According to r2SCAN with HSE06 band edges, a selenium-on-zinc antisite (Se$_{\mathrm{Zn}}$) in Zn$_3$BeSe$_4$ (space group I$\bar{4}$2m, No. 121) (Wyck. 4d, x/a = 0, y/b = 0.5, z/c = 0.25) (remark: further charges may be stable) has a trap level E$_t$ − E$_v$ (2+/1+) of 0.23 eV, a trap depth E$_c$ − E$_t$ (2+/1+) of 2.75 eV, a trap level E$_t$ − E$_v$ (1+/0) of 0.71 eV, a trap depth E$_c$ − E$_t$ (1+/0) of 2.27 eV, a trap level E$_t$ − E$_v$ (0/1-) of 1.96 eV and a trap depth E$_c$ − E$_t$ (0/1-) of 1.02 eV.

According to r2SCAN, CaTcO3 (space group Pnma) has a largest local moment of 1.53 Bohr magnetons, a μ$_{0M}$ of 0.00 T and an energy change from FM to the most stable non-FM ordering of -240 meV per magnetic atom.

According to r2SCAN+U, TlSr$_2$MnO$_5$ (space group P4/mmm, No. 123) has a principal EFG component V$_{zz}$ at the Mn site of 3.39 ×10²¹ V/m², an EFG asymmetry (Mn) of 0.00, a Mn NQCC (absolute value) of 27.1 MHz and a highest nuclear quadrupole resonance frequency of manganese of 8.12 MHz.

According to r2SCAN, YbBeH4 (space group C2/c) has a ⟨q$_{Bader}$⟩(Yb) of 1.57 e, a ⟨q$_{Bader}$⟩(Be) of 1.62 e and a ⟨q$_{Bader}$⟩(H) of -0.80 e.

According to r2SCAN+U, Cs$_2$PbCo$_3$F$_{12}$ (space group P$\bar{1}$, No. 2) has a density-of-states mass of conduction electrons of 11 m0, a conduction-band effective DOS at 300 K of 9.2e+20 per cm³, an energy difference from the first conduction band to the next with the same spin of 0.07 eV, an energy of the opposite-spin conduction band minimum above the CBM of 0.02 eV, a hole effective mass m$_h$* of 9.2 m0 and a m*$_{DOS}$,h of 6.3 m0.

At the r2SCAN level, K$_2$Zn$_3$SiAs$_4$ (space group C222, No. 21) shows an E_above_hull of 30 meV/atom, an atomisation energy per atom of 2.67 eV per atom and a ρ$_{calc}$ of 4.29 g/cm³.

According to r2SCAN, CaIrZn4 (space group Pmma) has a ⟨q$_{Bader}$⟩(Ca) of 1.37 e, a ⟨q$_{Bader}$⟩(Ir) of -1.37 e and a ⟨q$_{Bader}$⟩(Zn) of 0.00 e.

According to r2SCAN, Ag$_3$CuS$_2$ (space group I4$_1$/a, No. 88) has a c$_v$ at 298 K of 0.314 kJ/(kg K).

According to r2SCAN+rVV10, calcite-type aluminium orthoborate has a net spin moment of 0.00 μB per atom.

At the r2SCAN+U level, Fe$_3$O$_4$F$_2$ (space group C2/m, No. 12) shows an average Bader volume of Fe of 7.4 Å3, an average Bader volume of O of 12.5 Å3 and an average Bader volume of F of 11.7 Å3.

At the LDA level, MgMnIn$_4$Se$_8$ (space group R3m, No. 160) (remark: not the ground state) shows a D(E) averaged from about 0.4 eV below to about 0.4 eV above E$_F$ of 0.140 states/eV per atom, a spin polarisation near the Fermi level of 70.99 % and a largest single-site spin moment (m$_{max}$) of 4.577 Bohr magnetons.

At the r2SCAN level, La3Mn2Sn7 (space group Cmmm) shows a number of electrons in occupied 5d states per La atom of 2.2, an occupied La 5d band center relative to the Fermi level of -2.37 eV, a number of electrons in occupied 4f states per La atom of 0.2, an occupied La 4f band center relative to the Fermi level of -1.30 eV, a number of electrons in occupied 3d states per Mn atom of 5.7 and an occupied Mn 3d band center relative to the Fermi level of -2.97 eV.

According to DD-RSH-CAM+SOC, Li$_2$AgBiCl$_6$ (space group R3, No. 146) has a calculated direct gap E$_g$,dir of 4.833 eV.

At the r2SCAN with spin–orbit coupling level, Cs$_2$Pd$_3$Se$_4$ (space group Fmmm, No. 69) (remark: The undoped crystal's own electrons and holes change the coefficient by 10 μV/K or more up to 10¹⁸ per cm³ at 900 K, and the second set's often at heavier doping and lower temperature too. Those values hang on the gap, and on giving electrons and holes the same relaxation time. r2SCAN usually makes a gap too narrow. HSE06 gives these bands a gap of 1.80 eV) shows a thermopower S (undoped, a direction, 600 K) of -547 μV K⁻¹, a thermopower S (undoped, a direction, 900 K) of -399 μV K⁻¹, a Seebeck coefficient along b at zero doping and T = 600 K of 5 μV K⁻¹, a Seebeck coefficient along b at zero doping and T = 900 K of -86 μV K⁻¹, a S$_c$ (undoped, 600 K) of -788 μV K⁻¹ and a S$_c$ (undoped, 900 K) of -608 μV K⁻¹.

According to r2SCAN+rVV10, Ba$_2$GdCl$_7$(010) surface (space group P2$_1$/c, No. 14) (outermost layer Cl, subsurface Ba, from the bulk band edges) has a surface ionization energy of 7.14 eV.

According to r2SCAN, ScIr2Ga (space group P4/mmm) has a density of states at the Fermi level of 0.34 per eV per atom.

At the r2SCAN+rVV10 with HSE06 band edges level, the InGaSb$_2$(100) (P$\bar{4}$m2) [zincblende (110)]/CuGaSe$_2$(110) (I$\bar{4}$2d) heterojunction shows a valence band step from CuGaSe$_2$ to InGaSb$_2$ of 0.794 eV and a conduction band step from CuGaSe$_2$ to InGaSb$_2$ of -0.457 eV.

According to r2SCAN with HSE06 band edges, a hydrogen interstitial defect (H$_{\mathrm{i}}$) in Ca$_2$GeSiN$_4$ (space group I$\bar{4}$, No. 82) (defect formation energy minimized over growth conditions) has a formation energy for E$_F$ in the middle of the band gap of 1.71 eV.

According to r2SCAN, a (010) film of Al2Si2O7 (about 12 Å thick (on the ordered crystal's own axes), with In for the outermost Al) has an ionization energy of 6.36 eV.

According to r2SCAN, Sc$_3$Se$_2$S (space group Immm, No. 71) has a density of states at the Fermi level of 0.50 per eV per atom.

At the r2SCAN level, MgCoZn$_2$ (space group I4/mmm, No. 139) shows a wavelength of the dip in R(λ) of 670 nm and a minimum reflectance of the dip of 53 %.

According to r2SCAN, neodymium tin oxide (Nd$_2$Sn$_2$O$_7$) (space group Fd$\bar{3}$m, No. 227) (remark: 4f levels left out) has an E_above_hull of 0.0 meV/atom, a ρ$_{calc}$ of 7.08 g/cm³ and a formation enthalpy with spin-orbit coupling of -2.777 eV per atom. In experiments on Nd2Sn2O7 (Fd-3m), the formation enthalpy is -3061 kJ/mol, or -2.884 eV/atom (drop solution calorimetry with the oxides' enthalpies).

According to r2SCAN, AgCu$_2$SbS$_4$(102) surface (space group I$\bar{4}$2m, No. 121) has an E$_{surf}$ of 0.35 J m⁻².

At the r2SCAN level, HfTaC2 (space group R-3m) shows a spectral reflectance R(λ) at 450 nm of 30 %, a spectral reflectance R(λ) at 550 nm of 24 %, a spectral reflectance R(λ) at 633 nm of 32 % and a spectral reflectance R(λ) at 650 nm of 36 %.